hybrid DFT (HSE06) gives Sr<sub>2</sub>SnSiO<sub>6</sub> (space group Fm-3m) a computed band gap of 3.77 eV. DFT-PBEsol gives CsTi<sub>2</sub>Sb<sub>2</sub>H (space group P4/mmm) a net moment of 0.00 μB/atom. DFT-PBEsol predicts that the HfNb<sub>2</sub>CN<sub>2</sub>(001) surface (space group Immm) (film thickness 14.1 Å) has a mean distance to the nearest neighbour of 2.160 Å, a distance between the film's outermost nuclei of 12.46 Å and a shortest distance between two atoms of 2.065 Å. DFT-PBE predicts that Ba2MgCdGe2 (space group Pmc21) has a density of 5.35 g/cm³, an energy above competing phases of 26 meV/atom, a cohesive energy of 2.74 eV/atom and a states at Fermi level of 0.05 per eV per atom. DFT-PBE predicts that the magnesium antimonide Mg<sub>3</sub>Sb<sub>2</sub> (space group P-3m1) (biaxial ε<sub>∥</sub> = +3%, (0001) plane) has an energy relative to the unstrained cell of 13.17 meV/atom and a mean in-plane stress, positive in tension of 2.471 GPa. DFT-PBE gives the Mn-Rh-Ir compound MnRhIr<sub>2</sub> (space group P4/mmm) a density of 16.36 g/cm³, an energy above competing phases of 8 meV/atom, a cohesive energy of 6.24 eV/atom and a states at Fermi level of 0.88 per eV per atom. r2SCAN+rVV10 predicts that NaAlTe2 (space group Fdd2) has an energy of formation of -0.81 eV/atom. r2SCAN+U predicts that the manganese chromium oxide MnCrO<sub>3</sub> (space group R3) has a largest atomic moment of 4.06 μB, a magnetisation of 0.47 T and a lead of parallel spins over the best other order of -31 meV per magnetic atom. PET-OMAD-S (machine-learned potential) predicts that the indium gallium arsenide In<sub>3</sub>GaAs<sub>4</sub> (space group P-4m2) (remark: without LO-TO splitting) has a top optical phonon of 237 cm-1. DFT (r2SCAN) predicts that the potassium strontium silicide K<sub>2</sub>Sr<sub>3</sub>Si<sub>8</sub> (space group R-3m) has a density of 2.10 g/cm³, an energy above competing phases of 86 meV/atom and a cohesive energy of 3.67 eV/atom. DFT-PBE gives a (100) slab of zirconium vanadium silicide ZrVSi (space group P4/nmm) (film thickness 5.5 Å) a density of states within about 0.2 eV of the Fermi level of 1.094 states/eV per atom. DFT-PBEsol predicts that B2 CoAl (space group Pm-3m) has a phonon-limited resistivity at 300 K of 3.8 μΩ cm. When it is measured, the resistivity is 16.6 μΩ cm. DFT-PBEsol predicts that the lanthanum scandium oxide LaScO<sub>3</sub> (space group P-6m2) has a volume of 18.3 Å³/atom. Experiment gives LaScO3 (Pnma) a volume of 13.31 Å³/atom (diffraction). DFT-PBEsol gives the Lu-Ir-Al compound Lu<sub>2</sub>Ir<sub>2</sub>Al (space group Immm) a net moment of 0.00 μB/atom. DFT (r2SCAN) gives the cesium thallium fluoride CsTl<sub>3</sub>F<sub>4</sub> (space group R3m) an energy of formation of -2.11 eV/atom. DFT (r2SCAN) predicts that the Mg-Ir compound MgIr<sub>3</sub> (space group Imm2) has a net moment of 0.00 μB/atom. DFT (r2SCAN) predicts that the rubidium tantalum oxide RbTaO<sub>3</sub> (space group P4mm) has a density of 6.44 g/cm³, an energy above competing phases of 25 meV/atom and a cohesive energy of 6.27 eV/atom. r2SCAN+rVV10 gives the gadolinium bismuth iodide GdBiI<sub>6</sub> (space group R-3) a density of 5.65 g/cm³, an energy above competing phases of 60 meV/atom and a cohesive energy of 2.94 eV/atom. PBE+D4 gives the (100) surface of alpha-MgH2 (space group P42/mnm) (20.1 Å film) a surface ionization energy of 6.26 eV. DFT-PBE gives Tl3GaF6 (space group R-3) a net moment of 0.00 μB/atom. r2SCAN+U predicts that PbNiO3 (space group R-3) has a largest atomic moment of 1.70 μB, a magnetisation of 0.00 T and a lead of parallel spins over the best other order of -4 meV per magnetic atom. DFT-PBEsol predicts that 2H-SiC (space group P63mc) (-0.75% biaxial strain in the (10-10) plane) has a lowest optical phonon at the zone centre (negative if imaginary) of 251.9 cm⁻¹, a mean lattice thermal conductivity at 300 K of 543.7 W/(m K), a lattice thermal conductivity across the c axis at 300 K of 561.9 W/(m K), a lattice thermal conductivity along the c axis at 300 K of 507.2 W/(m K) and a mean lattice thermal conductivity at 300 K with a single isotope of each element of 618.6 W/(m K). In the lab, unstrained SiC (4H, P63mc) shows a thermal conductivity of 345 W/(m K) (single crystal, along c, 300 K, semi-insulating). In the lab, unstrained SiC (6H, P63mc) shows a thermal conductivity of 4.9 W/(cm K) (300 K). In the lab, unstrained SiC (hexagonal α, P63mc) shows a thermal conductivity of 490 W/(m K) (single crystal, in the basal plane, 298 K). DFT-PBEsol predicts that the Ag-Sn compound AgSn<sub>3</sub> (space group P-6m2) has a volume of 23.8 Å³/atom. r2SCAN+D4 gives NbOI2 (space group C2) (temperature: 300) a lattice thermal conductivity in r2SCAN with dispersion forces at 300 K in the best direction of 18.7 W/(m K), a lattice thermal conductivity in its worst direction at 300 K by the Boltzmann equation in r2SCAN of 0.58 W/(m K), a mean lattice thermal conductivity with one isotope of each element at 300 K by the Boltzmann equation in r2SCAN of 10.05 W/(m K), a mean width of the phonons, as a share of their frequency, in r2SCAN with dispersion forces at 300 K of 1.3 %, a share of the lattice thermal conductivity that is tunnelling between modes at 300 K by the Boltzmann equation in r2SCAN of 1 % and a share of the heat-carrying phonons' scattering that is by four-phonon collisions at 300 K by the Boltzmann equation in r2SCAN of 11 %. GW (G₀W₀@PBE) predicts that layered LiCoO₂ (space group R3̄m, No. 166) ((0001) in-plane biaxial strain of +1.5%) has a computed smallest direct gap of 1.997 eV. diffusion Monte Carlo on cohesion (with LDA's fixed nodes, against r2SCAN) gives cubic antiperovskite Mg<sub>3</sub>AsN a correction by diffusion Monte Carlo to the cohesive energy of -0.14 eV per atom. DFT (r2SCAN) gives Tl<sub>3</sub>SbSe<sub>3</sub> (space group R3m) an electronic permittivity by r2SCAN of 10.96. DFT (r2SCAN) gives the tungsten cobalt boride WCoB (space group Pnma) a density of 13.92 g/cm³, an energy above competing phases of -16 meV/atom, a cohesive energy of 6.67 eV/atom and a states at Fermi level of 0.20 per eV per atom. In the lab, it shows a density of 13.69 g/cm³. DFT-PBEsol gives Rb (space group Im-3m) (at 2 GPa) a density of states within about 0.2 eV of the Fermi level of 0.910 states/eV per atom, a mean Fermi velocity of 6.305 10⁵ m/s, a shear modulus (Hill average) of 1.85 GPa, a Young's modulus (Hill average) of 5.19 GPa, an elastic constant C11 of 9.96 GPa and an elastic constant C12 of 8.59 GPa. Measurements on Rb (Im-3m) at ambient pressure find a C11 of 3.42 GPa (6 K). Measurements on Rb (bcc, Im-3m) at ambient pressure find a shear modulus of 0.91 GPa, a Young's modulus of 2.4 GPa (298 K) and a C12 of 2.44 GPa. DFT-PBE gives VS<sub>2</sub>Cl<sub>2</sub> (space group C2/m) a density of 2.47 g/cm³, an energy above competing phases of 33 meV/atom and a cohesive energy of 3.73 eV/atom. DFT-PBE predicts that Na2ZnTe2 (space group Ibam) has a density of 4.09 g/cm³, an energy above competing phases of 13 meV/atom and a cohesive energy of 2.36 eV/atom. r2SCAN+rVV10 gives NdTcB2O8 (space group P-1) a density of 4.02 g/cm³ and an energy above competing phases of 13 meV/atom.